monoclinic AsCa2Te4Tl in #8 | r2SCAN meta-GGA | optical permittivity ε_opt: 15.51
monoclinic AsO3Sb in #4 | r2SCAN meta-GGA | optical permittivity ε_opt: 4.23
tetragonal BaCu2S2 | r2SCAN meta-GGA | optical permittivity ε_opt: 8.36 | minimum optical phonon frequency at q = 0: 73 cm-1 | highest zone-centre vibrational frequency including the LO shift: 296 cm-1 | average frequency ω_avg of the polar lattice vibrations: 120 cm-1
tetragonal MgO4Rb2Si in #82 | r2SCAN meta-GGA | optical permittivity ε_opt: 2.63 | minimum optical phonon frequency at q = 0: 57 cm-1 | highest zone-centre vibrational frequency including the LO shift: 993 cm-1 | average frequency ω_avg of the polar lattice vibrations: 84 cm-1
monoclinic Ba5O6 in #8 | GGA-PBEsol | optical permittivity ε_opt: 4.25 | minimum optical phonon frequency at q = 0: 61 cm-1 | highest zone-centre vibrational frequency including the LO shift: 921 cm-1 | average frequency ω_avg of the polar lattice vibrations: 118 cm-1
LiBeBO3 in P-1 | r2SCAN meta-GGA | optical permittivity ε_opt: 2.62 | wavenumber of the softest optical phonon: 151 cm-1 | highest zone-centre vibrational frequency including the LO shift: 1509 cm-1 | 1/ε∞ − 1/ε_0: 0.211
tetragonal CdLiPS4 in #82 | r2SCAN meta-GGA | optical permittivity ε_opt: 4.33 | minimum optical phonon frequency at q = 0: 61 cm-1 | highest zone-centre vibrational frequency including the LO shift: 585 cm-1 | average frequency ω_avg of the polar lattice vibrations: 91 cm-1
LiCaP in P63/mmc | r2SCAN meta-GGA | optical permittivity ε_opt: 7.45
tetragonal BaBeGeO4 in #82 | r2SCAN meta-GGA | optical permittivity ε_opt: 2.98 | minimum optical phonon frequency at q = 0: 91 cm-1 | highest zone-centre vibrational frequency including the LO shift: 911 cm-1 | average frequency ω_avg of the polar lattice vibrations: 133 cm-1
arsenolite (arsenious oxide) in #227 | r2SCAN meta-GGA | optical permittivity ε_opt: 2.95 | minimum optical phonon frequency at q = 0: 70 cm-1 | highest zone-centre vibrational frequency including the LO shift: 844 cm-1 | average frequency ω_avg of the polar lattice vibrations: 373 cm-1
wurtzite-derived cadmium germanium nitride | r2SCAN meta-GGA | optical permittivity ε_opt: 6.11 | minimum optical phonon frequency at q = 0: 89 cm-1 | highest zone-centre vibrational frequency including the LO shift: 826 cm-1
orthorhombic LiBF4 (lithium borofluoride) in #63 | r2SCAN meta-GGA | optical permittivity ε_opt: 1.84 | wavenumber of the softest optical phonon: 107 cm-1 | highest zone-centre vibrational frequency including the LO shift: 1209 cm-1 | 1/ε∞ − 1/ε_0: 0.370
tetragonal Hg2S4Sn in #82 | r2SCAN meta-GGA | optical permittivity ε_opt: 7.10 | minimum optical phonon frequency at q = 0: 36 cm-1 | highest zone-centre vibrational frequency including the LO shift: 354 cm-1
trigonal N2SeZr2 in #164 | HSE06+D3 | optical permittivity ε_opt: 8.78 | minimum optical phonon frequency at q = 0: 140 cm-1 | highest zone-centre vibrational frequency including the LO shift: 697 cm-1
orthorhombic CsCuLa2Se4 in #63 | r2SCAN meta-GGA | optical permittivity ε_opt: 6.16 | minimum optical phonon frequency at q = 0: 34 cm-1 | highest zone-centre vibrational frequency including the LO shift: 214 cm-1
tetragonal Br4I2Rb2Te in #87 | r2SCAN meta-GGA | optical permittivity ε_opt: 4.29
ScSn3F9 in R-3 | r2SCAN meta-GGA | optical permittivity ε_opt: 2.95
monoclinic BiCl4Li in #13 | r2SCAN meta-GGA | optical permittivity ε_opt: 3.85
CsAuSe3 in C2/c | r2SCAN meta-GGA | optical permittivity ε_opt: 6.65
monoclinic Pb3MgNb2O9 (lead magnoniobate) in #12 | r2SCAN meta-GGA | optical permittivity ε_opt: 6.25 | minimum optical phonon frequency at q = 0: -107 cm-1 | highest zone-centre vibrational frequency including the LO shift: 832 cm-1; vs lab value: Pb3MgNb2O9 (cubic perovskite (average), B-site disordered relaxor, Pm-3m): electronic permittivity = 5.83 (single crystal, fit of IR reflectivity)
monoclinic F5K5O6Ti3 in #11 | r2SCAN meta-GGA | optical permittivity ε_opt: 3.02
monoclinic BBiF6 in #4 | r2SCAN meta-GGA | optical permittivity ε_opt: 2.56
monoclinic CdMoO6Sr2 in #12 | r2SCAN meta-GGA | optical permittivity ε_opt: 4.72 | minimum optical phonon frequency at q = 0: 70 cm-1 | highest zone-centre vibrational frequency including the LO shift: 796 cm-1
rhombohedral RbNbO3 (rubidium niobate) in #160 | r2SCAN meta-GGA | optical permittivity ε_opt: 4.68 | minimum optical phonon frequency at q = 0: 164 cm-1 | highest zone-centre vibrational frequency including the LO shift: 782 cm-1 | average frequency ω_avg of the polar lattice vibrations: 318 cm-1
trigonal Na2SO3 (disodium sulfite) in #147 | r2SCAN meta-GGA | optical permittivity ε_opt: 2.44 | wavenumber of the softest optical phonon: 90 cm-1 | highest zone-centre vibrational frequency including the LO shift: 1041 cm-1 | frequency ω for in-phase motion of sodium and its periodic copies: 193 cm-1
orthorhombic Bi2WO6 (bismuth tungsten oxide) in #42 | HSE06 hybrid DFT | optical permittivity ε_opt: 5.06 | minimum optical phonon frequency at q = 0: 40 cm-1 | highest zone-centre vibrational frequency including the LO shift: 882 cm-1
monoclinic ClF6Li3 in #12 | HSE06 hybrid DFT | optical permittivity ε_opt: 2.28 | minimum optical phonon frequency at q = 0: -103 cm-1 | highest zone-centre vibrational frequency including the LO shift: 761 cm-1
orthorhombic V2O5 (divanadium pentoxide) in #63 | r2SCAN meta-GGA | optical permittivity ε_opt: 6.92 | minimum optical phonon frequency at q = 0: -387 cm-1 | highest zone-centre vibrational frequency including the LO shift: 1036 cm-1; vs lab value: V2O5 (Pmmn): electronic permittivity = 4
monoclinic BMgNaO3 in #15 | r2SCAN meta-GGA | optical permittivity ε_opt: 2.60 | wavenumber of the softest optical phonon: 80 cm-1 | highest zone-centre vibrational frequency including the LO shift: 1416 cm-1 | 1/ε∞ − 1/ε_0: 0.258
Ruddlesden–Popper NaO4SmTi in #129 | r2SCAN meta-GGA | optical permittivity ε_opt: 4.15 | minimum optical phonon frequency at q = 0: 59 cm-1 | highest zone-centre vibrational frequency including the LO shift: 908 cm-1 | average frequency ω_avg of the polar lattice vibrations: 143 cm-1
orthorhombic Cs2MoSe4 in #62 | r2SCAN meta-GGA | optical permittivity ε_opt: 4.78
LiBePdBr5 in Pm | r2SCAN meta-GGA | optical permittivity ε_opt: 4.06